First-principles data

HSE06 predicts that BiOF (F-43m) has a theoretical direct band gap of 3.69 eV, a density of 5.77 g/cm³ and an energy relative to competing phases of 260 meV atom⁻¹. In the lab, BiOF (matlockite (PbFCl) type, P4/nmm) shows a band gap of 3.6 eV. In the lab, BiOF (zavaritskite, P4/nmm) shows a density of 9.21 g/cm³ (calculated from X-ray cell).
HSE06 predicts that CsMgCl3 (P63/mmc, No. 194) has a theoretical direct band gap of 6.80 eV. Experiment gives CsMgCl3 (P63/mmc) a band gap of 8.5 eV.